First-principles data

Formula	Space group	Case	expt.	Method	Result
RbBeP	P63/mmc	-	-	LAK	calculated density 3.08 g/cm³; decomposition energy (negative if stable) 93 meV/atom
Ni2ZrSb	P63/mmc	-	-	r2SCAN	calculated density 8.68 g/cm³; decomposition energy (negative if stable) 29 meV/atom; cohesive energy per atom 4.97 eV per atom; total density of states (TDOS) at EF 0.71 per eV per atom
hexagonal HgAs2	P63/mmc, hexagonal	-	-	HSE06+D3	calculated energy gap 0.00 eV
orthorhombic LaTh2FeSb6	C222, orthorhombic	-	-	the learned potential PET-OMATPES, at its own relaxed structure and not DFT's	volume after relaxation with a machine learning potential 28.41 Å3/atom; formation energy from a machine learning potential at its own optimized geometries -0.811 eV per atom; energy relative to competing phases from a machine-learning potential at its own optimized geometries 66 meV/atom
β-Si3N4	P63/m	started as P63/m	volume = 10.40 Å³/atom (295 K, diffraction)	non-SCC DFTB (tight binding)	atomic volume 10.5 Å3/atom
orthorhombic CuPdO2	Pmmm, orthorhombic	double counting: following, kelvin: 600	-	PBEsol+DMFT at 600 K, paramagnetic	band gap of the paramagnetic state from DMFT 0.3 eV; largest long-time local moment (z component, paramagnetic DMFT) 0.8 Bohr magnetons; largest single-axis instantaneous local moment from dynamical mean-field theory 0.95 Bohr magnetons
BaCaMn2O6	C2221	-	-	r2SCAN+U	net magnetic moment μ 0.00 μB per atom
AuInO2	P63/mmc	-	-	r2SCAN	E_form -1.17 eV per atom
trigonal TiRhAl2	P3m1, trigonal	-	-	PET-MAD-S 1.6 (machine-learned potential)	elastic stiffness coefficient c44 55.86 GPa; ν_VRH 0.272; longitudinal sound velocity vl (polycrystalline) 6.041 km/s; shear sound speed (polycrystalline) 3.380 km/s; elastic Debye temperature θD 450.7 K
monoclinic Y4Ni2Zn3	P2/m, monoclinic	-	-	r2SCAN	average C_abs/V of a small sphere in water (λ = 700–1350 nm) 6.2 μm² per μm³; average C_abs/V of a small sphere in water (λ = 400–700 nm) 20.8 μm² per μm³
Ba3SeF4	R-3m	-	-	DD-r2SCANH with spin-orbit coupling	calculated energy gap 5.36 eV
tetragonal LiMoIr8	P4/m, tetragonal	-	-	r2SCAN	net magnetic moment μ 0.00 μB per atom